DFT results

* Ga3P2N (space group P3m1): PET-OMAD-S (machine-learned potential) volume 17.0 Å³/atom
* RuMo (space group R-3m, #166): DFT (r2SCAN) volume 14.6 Å³/atom
* RuIr3B4 (space group P63/mmc, #194): DFT (r2SCAN) volume 10.3 Å³/atom
* B4AsN3 (space group P-43m, #215): DFT (PBEsol) volume 7.7 Å³/atom
* zincblende BeSe: DFT (PBEsol) volume 16.8 Å³/atom
* α-Rh2O3: DFT (r2SCAN) volume 10.6 Å³/atom
* MgZn2O3 (space group I4/mmm, #139): rigid-ion Morse (force field) volume 9.2 Å³/atom
* Al2NP (space group P3m1, #156): MACE-MPA-0 (machine-learned potential) volume 15.2 Å³/atom
* A15 V3Sn (space group Pm-3n, #223): PET-MAD-S 1.6 (machine-learned potential) volume 15.0 Å³/atom; vs experiment: volume = 15.39 Å³/atom (diffraction)
* Sr2HgUO6 (space group R-3m, #166): DFT (r2SCAN) volume 16.5 Å³/atom
* Ca2Si2I (space group R-3m, #166): r²SCAN+rVV10 volume 25.0 Å³/atom
* Ga2PSb (space group P-4m2, #115): DFT (LDA) volume 23.6 Å³/atom
* ScPd3H4 (space group Pm-3m, #221): DFT (r2SCAN) volume 9.2 Å³/atom
* MgZnO2 (space group P3m1, #156), +4.5% axial strain in the [0001] direction: DFT (PBEsol) volume 12.1 Å³/atom
* Na2BaZn (space group P4mm, #99): DFT (r2SCAN) volume 35.7 Å³/atom
* AuI2Cl (space group I4/mcm, #140), spin polarization neglected: r²SCAN+rVV10 volume 35.1 Å³/atom
* LiCl (space group P63mc): DFT (r2SCAN) volume 20.4 Å³/atom; vs experiment: LiCl (Fm-3m): volume = 17.00 Å³/atom (diffraction)
* Na4IBr3 (space group Pm-3m, #221): DFT (LDA) volume 25.9 Å³/atom
* otavite (CdCO3) (space group R-3c): DFT (PBEsol) volume 11.5 Å³/atom; vs experiment: volume = 11.39 Å³/atom (diffraction)
* rocksalt PbSe (space group Fm-3m, #225): DFT (r2SCAN) volume 29.3 Å³/atom; vs experiment: volume = 28.71 Å³/atom (diffraction)
* B2 AuZn (space group Pm-3m), -0.5% uniaxial strain along [111]: MACE-MPA-0 (machine-learned potential) volume 16.1 Å³/atom; vs experiment: unstrained AuZn (Pm-3m): volume = 15.58 Å³/atom (diffraction)
* Ag2HgO2 (space group I41/a, #88): DFT (r2SCAN) volume 17.4 Å³/atom; vs experiment: Ag2HgO2 (P43212): volume = 16.05 Å³/atom (diffraction)
* La4GeC4 (space group Cc, #9): DFT (PBEsol) volume 19.2 Å³/atom
* CuS2 (space group Pa-3, #205): DFT (PBEsol) volume 15.5 Å³/atom; vs experiment: volume = 16.17 Å³/atom (diffraction)
* GaN, biaxial ε∥ = +0.75%, (0001) plane: GFN1-xTB (tight binding) volume 13.1 Å³/atom; vs experiment: unstrained GaN (P63mc): volume = 11.52 Å³/atom (diffraction)
* LiLuOF2 (space group P21/m): DFT (r2SCAN) volume 11.6 Å³/atom
* Li3DyS3 (space group R-3, #148): DFT (r2SCAN) volume 19.3 Å³/atom
* cristobalite-type BPO4 (space group I-4): PBE+D3(BJ) volume 10.5 Å³/atom; vs experiment: volume = 10.38 Å³/atom (diffraction)
* MgIrP (space group Pmc21): DFT (r2SCAN) volume 16.4 Å³/atom
* La3Pt3Bi4 (space group I-43d): r²SCAN+rVV10 volume 26.3 Å³/atom
* LiMg2Pt (space group Fm-3m, #225): DFT (r2SCAN) volume 16.2 Å³/atom
* V (space group Im-3m): SCAN volume 13.1 Å³/atom; vs experiment: volume = 13.82 Å³/atom (diffraction)